IrPt5 (space group Cmmm)
functional: r2SCAN
shear modulus: 79.2 GPa
Young's modulus: 218 GPa
Poisson ratio: 0.37
density: 21.4 g/cm³
hydrostatic bulk modulus: 287 GPa
universal anisotropy index: 0.15

B2HgO6Sn (space group R-3)
functional: r2SCAN+rVV10
shear modulus: 43 GPa
Young's modulus: 118 GPa

Fe2Ga5NbNi8 (space group P4/mmm)
functional: r2SCAN
shear modulus: 53 GPa
Young's modulus: 144 GPa

MnRhZn6 (space group P4/mmm)
functional: r2SCAN
shear modulus: 61 GPa
Young's modulus: 157 GPa

FeIr4Ru (space group Pmmm)
functional: r2SCAN
shear modulus: 179 GPa
Young's modulus: 454 GPa
Poisson ratio: 0.27
density: 18.6 g/cm³
hydrostatic bulk modulus: 323 GPa
universal anisotropy index: 0.50

TaPdAu (space group Imm2)
functional: r2SCAN
shear modulus: 84.1 GPa
Young's modulus: 224 GPa
Poisson ratio: 0.33
density: 16.5 g/cm³
hydrostatic bulk modulus: 218 GPa
universal anisotropy index: 1.2

MgPd6Zn (space group P4/mmm)
functional: r2SCAN
shear modulus: 38.5 GPa
Young's modulus: 107 GPa
Poisson ratio: 0.39
density: 10.2 g/cm³
hydrostatic bulk modulus: 156 GPa
universal anisotropy index: 2.3

Mg2Pt3Au3 (space group Pmmm)
functional: r2SCAN
shear modulus: 63.4 GPa
Young's modulus: 169 GPa
Poisson ratio: 0.33
density: 15.8 g/cm³
hydrostatic bulk modulus: 166 GPa
universal anisotropy index: 0.53

C12H12F4O8Zn (space group P-1)
functional: r2SCAN+rVV10
shear modulus: 9.8 GPa
Young's modulus: 24.6 GPa
Poisson ratio: 0.26
density: 2.00 g/cm³
hydrostatic bulk modulus: 14.9 GPa
universal anisotropy index: 3.7

CaNi2PSi (space group P4/nmm)
functional: r2SCAN
shear modulus: 69.8 GPa
Young's modulus: 178 GPa
Poisson ratio: 0.27
density: 5.01 g/cm³
hydrostatic bulk modulus: 131 GPa
universal anisotropy index: 0.32

SrMnSbO6 (space group P312)
functional: r2SCAN+U
shear modulus: 32.2 GPa
Young's modulus: 87.4 GPa
Poisson ratio: 0.36
density: 4.86 g/cm³
hydrostatic bulk modulus: 93.9 GPa
universal anisotropy index: 2.1

K2Mn(SeO4)2·2H2O (space group P-1)
functional: r2SCAN+U
shear modulus: 16.2 GPa
Young's modulus: 41.7 GPa
Poisson ratio: 0.28
density: 3.10 g/cm³
hydrostatic bulk modulus: 28.3 GPa
universal anisotropy index: 1.4
experiment: K2Mn(SeO4)2(H2O)2 (phase not stated): density 3.07 g/cm³

AgInTe2 (space group R3m)
functional: r2SCAN+rVV10
shear modulus: 10.6 GPa
Young's modulus: 29.2 GPa
Poisson ratio: 0.38
density: 5.91 g/cm³
hydrostatic bulk modulus: 41.9 GPa
universal anisotropy index: 1.3
experiment: AgInTe2 (I-42d): bulk modulus 34.01 GPa (powder); AgInTe2 (chalcopyrite, I-42d): density 6.12 g/cm³ (X-ray)

PtSbSr (space group P-6m2)
functional: r2SCAN+rVV10
shear modulus: 29.0 GPa
Young's modulus: 76.5 GPa
Poisson ratio: 0.32
density: 8.44 g/cm³
hydrostatic bulk modulus: 59.8 GPa
universal anisotropy index: 0.71

F3Pu (space group P63/mmc)
functional: r2SCAN
shear modulus: 42.0 GPa
Young's modulus: 114 GPa
Poisson ratio: 0.36
density: 9.57 g/cm³
hydrostatic bulk modulus: 132 GPa
universal anisotropy index: 1.7
experiment: density 9.488 g/cm³

Cu6NiGeS8 (space group F-43m)
functional: r2SCAN
shear modulus: 27.2 GPa
Young's modulus: 74.0 GPa
Poisson ratio: 0.36
density: 4.57 g/cm³
hydrostatic bulk modulus: 86.5 GPa
universal anisotropy index: 0.77